| compound | symmetry | method | remark | result | measured |
|---|---|---|---|---|---|
| rutile GeO2 | P42/mnm | r²SCAN | - | lattice thermal conductivity along the a axis at 300 K from the Boltzmann transport equation with r2SCAN 39.02 W m⁻¹ K⁻¹; b-axis lattice thermal conductivity at 300 K from the Boltzmann transport equation with r2SCAN 39.02 W m⁻¹ K⁻¹; lattice thermal conductivity along the c axis at 300 K (BTE, r2SCAN) 62.30 W m⁻¹ K⁻¹; Λ50 at 300 K (phonon BTE, r2SCAN) 62.0 nm; κL (avg., isotopically pure, 300 K, r2SCAN-BTE) 49.36 W m⁻¹ K⁻¹; τ_4ph⁻¹/τ_tot⁻¹ for heat-carrying modes (r2SCAN-BTE, T = 300 K) 2.4 % | GeO2 (P42/mnm): thermal conductivity = 52.9 W/(m K) (film, 1100 nm, along c, 300 K, time-domain thermoreflectance) |
| Ba3RhC3N3 | P63/m | r²SCAN | - | lattice thermal conductivity along the a axis at 300 K from the Boltzmann transport equation with r2SCAN 1.48 W m⁻¹ K⁻¹; b-axis lattice thermal conductivity at 300 K from the Boltzmann transport equation with r2SCAN 1.48 W m⁻¹ K⁻¹; lattice thermal conductivity along the c axis at 300 K (BTE, r2SCAN) 2.59 W m⁻¹ K⁻¹; Λ50 at 300 K (phonon BTE, r2SCAN) 33.1 nm; κL (avg., isotopically pure, 300 K, r2SCAN-BTE) 1.85 W m⁻¹ K⁻¹; τ_4ph⁻¹/τ_tot⁻¹ for heat-carrying modes (r2SCAN-BTE, T = 300 K) 30.9 % | - |
| Zn2Ag2Ca3P4 | P-3m1 | r²SCAN | without scattering by electrons | lattice thermal conductivity along the a axis at 300 K from the Boltzmann transport equation with r2SCAN 2.57 W m⁻¹ K⁻¹; b-axis lattice thermal conductivity at 300 K from the Boltzmann transport equation with r2SCAN 2.57 W m⁻¹ K⁻¹; lattice thermal conductivity along the c axis at 300 K (BTE, r2SCAN) 1.45 W m⁻¹ K⁻¹; κL (avg., isotopically pure, 300 K, r2SCAN-BTE) 2.22 W m⁻¹ K⁻¹; LTC in the direction of easiest heat flow at 300 K from the phonon Boltzmann equation at the r2SCAN level 2.57 W m⁻¹ K⁻¹ | - |
| ordered Na1.5Li1.5As | P21/m | r²SCAN | - | lattice thermal conductivity along the a axis at 300 K from the Boltzmann transport equation with r2SCAN 1.35 W m⁻¹ K⁻¹; b-axis lattice thermal conductivity at 300 K from the Boltzmann transport equation with r2SCAN 1.69 W m⁻¹ K⁻¹; lattice thermal conductivity along the c axis at 300 K (BTE, r2SCAN) 1.17 W m⁻¹ K⁻¹; Λ50 at 300 K (phonon BTE, r2SCAN) 12.0 nm; κL (avg., isotopically pure, 300 K, r2SCAN-BTE) 1.41 W m⁻¹ K⁻¹; τ_4ph⁻¹/τ_tot⁻¹ for heat-carrying modes (r2SCAN-BTE, T = 300 K) 16.0 % | - |